Computed values

| crystal | space group | case | method | remark | highest phonon wavenumber at q = 0 (without LO–TO splitting) [1/cm] | experimental value |
|---|---|---|---|---|---|---|
| AgZn$_{3}$(CO$_{3}$)$_{4}$ | #5 | - | r2SCAN meta-GGA | without LO-TO splitting | 1508 | - |
| NaIn$_{3}$P$_{2}$Te$_{2}$ | #115 | -3% biaxial strain in (001), no Poisson relaxation | HSE06 hybrid DFT | without LO-TO splitting | 337 | - |
| Pt5Ni4Cu | P4/mmm | - | PET-OMat-S (machine-learned potential) | without LO-TO splitting | 235 | - |
| Si$_{6}$Sn$_{5}$ | #15 | - | PET-OMat-S (machine-learned potential) | without LO-TO splitting | 351 | - |
| Sr-Y-Al compound SrYAl$_{4}$ | #216 | - | r2SCAN meta-GGA | without LO-TO splitting | 346 | - |
| Ni$_{2}$PdS$_{4}$ (nickel palladium sulfide) | #65 | - | PET-MAD-S 1.6 (machine-learned potential) | without LO-TO splitting | 337 | - |
| Ti4NiAg | P4/mmm | - | r2SCAN meta-GGA | without LO-TO splitting | 317 | - |
| zircon-type LuVO4 | I41/amd | +2.4% biaxial strain in the (001) plane, other dimensions held | HSE06 hybrid DFT | without LO-TO splitting | 911 | unstrained LuVO4 (I41/amd): highest zone-centre phonon = 899 cm⁻¹ (Raman) |
| ordered CdS$_{0.25}$Se$_{0.25}$Te$_{0.5}$ | #166 | pressure: 1.5 GPa | PET-MAD-S 1.6 (machine-learned potential) | without LO-TO splitting | 204 | - |
| Ca$_{2}$CrN$_{3}$ (calcium chromium nitride) | #2 | - | r2SCAN meta-GGA | without LO-TO splitting | 914 | - |
| Al$_{2}$B$_{2}$PAs$_{3}$ | #8 | - | r2SCAN meta-GGA | without LO-TO splitting | 637 | - |
| ordered Ge$_{0.5}$Si$_{2.5}$N$_{4}$ | #216 | pressure: 2 GPa | GGA-PBEsol | without LO-TO splitting | 970 | - |